## CsHIF7 (space group P-1)
r2SCAN results
formation energy: -2.02 eV per atom

## Mo<sub>3</sub>Co<sub>3</sub>Cu (space group R3m)
SevenNet-0 (machine-learned potential) results
formation energy: 0.18 eV per atom

## ordered Mg<sub>0.8</sub>Zn<sub>0.2</sub>Ag (space group P4/mmm)
r2SCAN results
formation energy: -0.18 eV per atom

## Sr<sub>7</sub>Sn<sub>3</sub>N<sub>2</sub> (space group Cmmm)
r2SCAN results
formation energy: -0.81 eV per atom

## Mg<sub>9</sub>Sn<sub>5</sub> (space group R-3)
r2SCAN results
formation energy: -0.21 eV per atom

## ordered Zr<sub>0.5</sub>Ti<sub>0.5</sub>Se<sub>2.5</sub>S<sub>0.5</sub> (space group Pm)
r2SCAN+D3(BJ) results
formation energy: -1.13 eV per atom

## TlPt<sub>3</sub>O<sub>4</sub> (space group Fm-3m)
r2SCAN results
formation energy: -0.68 eV per atom

## NaCd2GaO4 (space group I-42m)
MACE-MPA-0 (machine-learned potential) results
formation energy: -1.57 eV per atom

## WOCl<sub>4</sub> (space group I4)
r2SCAN+U+rVV10 results
formation energy: -1.23 eV per atom
experimental value: formation enthalpy = -671 kJ/mol (298 K)

## ordered Hf<sub>1.5</sub>Zr<sub>0.5</sub>InC (space group P-3m1), P-3m1 site ordering, fraction of unlike pairs = 0%
r2SCAN results
formation energy: -0.87 eV per atom

## LaCeBr<sub>6</sub> (space group P-6)
r2SCAN+U results
formation energy: -2.27 eV per atom

## FeCrV<sub>4</sub>O<sub>12</sub> (space group C2)
r2SCAN+U results
formation energy: -2.25 eV per atom

## CsTc(O<sub>2</sub>)<sub>2</sub>NCl (space group P2<sub>1</sub>2<sub>1</sub>2<sub>1</sub>)
r2SCAN results
formation energy: -0.82 eV per atom

## Ti<sub>3</sub>S (space group Cmcm)
r2SCAN results
formation energy: -0.94 eV per atom

## VTeO<sub>4</sub>Cl (space group P2<sub>1</sub>)
r2SCAN+D4 results
formation energy: -1.74 eV per atom

## tetragonal scheelite BiVO<sub>4</sub>
r2SCAN, corrected for spin-orbit coupling results
formation energy: -2.02 eV per atom

## half-Heusler HfPtSn
BLYP results
formation energy: -0.93 eV per atom

## Heusler Ni<sub>2</sub>TiIn
HSEsol results
formation energy: -0.42 eV per atom
experimental value: formation enthalpy = -114 kJ/mol, or -0.2954 eV/atom (298 K, direct reaction calorimetry)

## Ta<sub>5</sub>W<sub>3</sub> (space group P4/mmm)
PET-OMAD-S (machine-learned potential) results
formation energy: -0.08 eV per atom

## YSeF (space group P4/nmm)
SevenNet-l3i5 (machine-learned potential) results
formation energy: -2.87 eV per atom

## Mg<sub>3</sub>WAu<sub>12</sub> (space group P4/mmm)
SevenNet-l3i5 (machine-learned potential) results
formation energy: -0.15 eV per atom

## CaMo<sub>2</sub>O<sub>4</sub> (space group Fd-3m)
r2SCAN+U results
formation energy: -2.35 eV per atom

## ordered Mg<sub>0.5</sub>Cd<sub>0.5</sub>Te (space group Amm2)
MACE-MPA-0 (machine-learned potential) results
formation energy: -0.64 eV per atom

## CaLa<sub>2</sub>Cu<sub>2</sub>O<sub>7</sub> (space group I4/mmm)
r2SCAN results
formation energy: -2.35 eV per atom